Calculated properties

F8 Mg2 Sr1 V1 in Cmmm | r²SCAN+U | Curie Weiss temperature -0.80 K
Ga2 Ir1 Sc1 in Cmcm, at 3 GPa | PET-OMat-S (machine-learned potential) | lowest optical phonon at the zone centre (negative if imaginary) 73.04 cm⁻¹
Au2 Ru1 Zn5 in I4/mmm | r²SCAN | mean interband ε2 from 800 to 2500 nm 23
Ba3 Hf2 O7 in I4/mmm, Hf(i) | HSE | transition level above valence band (+4/+2) 4.47 eV | transition level below conduction band (+4/+2) 0.71 eV
Ba1 Bi1 I1 O6 in P312 | r²SCAN | field gradient Vzz (Ba) -5.02 ×10²¹ V/m² | field gradient's asymmetry (Ba) 0.00 | quadrupole coupling size (Ba) 28.6 MHz | highest NQR line (Ba) 14.3 MHz | field gradient Vzz (Bi) 14.7 ×10²¹ V/m² | field gradient's asymmetry (Bi) 0.00
(10-10)-oriented 8H-zinc sulfide surface, a half-occupied layer of Zn2S2 termination above Zn3S3 | r²SCAN | filled surface states above valence top 2.43 eV | empty surface states below conduction bottom 0.17 eV | tensile surface stress averaged over directions -0.1 N/m
L12 CrPt3 in Pm-3m | DFT-LDA | density of states within about 0.4 eV of the Fermi level 1.061 states/eV per atom | spin polarisation near the Fermi level 59.51 % | largest spin moment on one atom 2.390 μB | magnetocrystalline anisotropy (positive for an easy axis) 0.000 meV/atom | magnetocrystalline anisotropy per volume (positive for an easy axis) 0.000 MJ/m³ | orbital moment of the most magnetic element 0.148 μB; vs lab value: ordered moment 2.88 μB (for Cr, polarized neutron diffraction)
MgGa2TeO6 in C2/c | r²SCAN shifted to the HSE06 gap | refractive index at long wavelengths 1.98 | electronic permittivity 3.94 | refractive index at 589 nm 2.03 | birefringence at long wavelengths 0.103 | birefringence at 589 nm 0.116 | Abbe number 27
Ga1 Mg6 O8 in Fm-3m | Meep, on r²SCAN | wire-grid extinction ratio at 248 nm 0.0 dB | wire-grid transmittance at 248 nm 99 %
Ge1 O4 V1 in Cmmm, at 600 K | r²SCAN+U | frequency below which heat is carried in 100 nm grains (50%) 179 cm-1 | frequency below which heat is carried in 100 nm grains (90%) 380 cm-1
N1 Zn1 Zr2 in Cmcm | r²SCAN | elastic constant (C11) 279 GPa | elastic constant (C12) 88.8 GPa | elastic constant (C13) 85.1 GPa | elastic constant (C22) 251 GPa | elastic constant (C23) 65.4 GPa | elastic constant (C33) 353 GPa
Ba2 Cs2 Np1 O6 in C2/m | r²SCAN | energy above hull 28 meV/atom | cohesive energy 5.17 eV/atom | density 5.63 g/cm³ | formation energy with spin-orbit coupling -2.759 eV/atom
Zr3NiIrPtAl3 in P-6 | r²SCAN | states at the Fermi level per eV per atom of its element (Zr 4d) 0.49 | states at the Fermi level per eV per atom of its element (Ni 3d) 0.26 | states at the Fermi level per eV per atom of its element (Ir 5d) 0.30 | states at the Fermi level per eV per atom of its element (Pt 5d) 0.21 | states at the Fermi level per eV per atom of its element (Al 3p) 0.27
MgZn2S3 in Imm2, N on S's site, site 2b at 0 0.5 0.23 | r²SCAN with HSE06 band edges | unpaired electrons (charge +2) 1 | unpaired electrons (charge +1) 0.00 | unpaired electrons (charge 0) 1 | unpaired electrons (charge -1) 0.00
tetragonal YSi2(001)/CdZnTe2(001) [zincblende (100)] interface | r²SCAN+rVV10 | shortest distance across 2.42 Å | interface dipole -0.17 eV
LaAg5Al2 in Immm | r²SCAN | states at the Fermi level 0.41 per eV per atom
Au2 Cs2 O1 Rb4 in I4/mmm | r²SCAN | states at Fermi level with spin-orbit coupling 0.67 per eV per atom
Hf3Si2(100)/CuAlS2(101) interface | r²SCAN+rVV10 (remark: this method failed a lab check: work of separation) | work of separation 2.33 J/m²
Ba1 Cu1 Sc1 Se2 Te1 in Cmcm, holes | r²SCAN + SOC (remark: The undoped crystal's own electrons and holes change the coefficient by 10 μV/K or more up to 10¹⁸ per cm³ at 600 K and up to 10¹⁹ at 900 K, and the second set's often at heavier doping and lower temperature too. Those values hang on the gap, and on giving electrons and holes the same relaxation time. r2SCAN usually makes a gap too narrow. HSE06 gives these bands a gap of 0.93 eV) | Seebeck coefficient at 600 K (doping 1e+18 per cm³) 426 μV/K | Seebeck coefficient at 600 K (doping 1e+19 per cm³) 326 μV/K | Seebeck coefficient at 600 K (doping 1e+20 per cm³) 153 μV/K | Seebeck coefficient at 600 K (doping 1e+21 per cm³) 53 μV/K
As1 S1 Y1 Zn1 in R-3m | r²SCAN | bulk modulus 70 GPa
F6 Mg1 Mn1 Ni1 in P-31c | r²SCAN+U | Curie temperature 50 K | mean field temperature 69 K | Curie Weiss temperature -50 K | magnon bandwidth 18 meV | spin wave stiffness 55 meV Å² | exchange stiffness 0.63 pJ/m
Br5 Pu2 in P2_1/m | r²SCAN+rVV10 | magnetisation 0.59 T | spin polarisation at Fermi level 100 %
Sr2ZrRh4Sb3 in P-4m2 | r²SCAN | mean interband ε2 from 800 to 2500 nm 24
SmCuZnAs2 in P3m1 | HSE06 under pressure (with r²SCAN+U's cells and pressures) (remark: 4f levels left out) | least direct HSE06 gap's slope with the logarithm of the volume -1.25 eV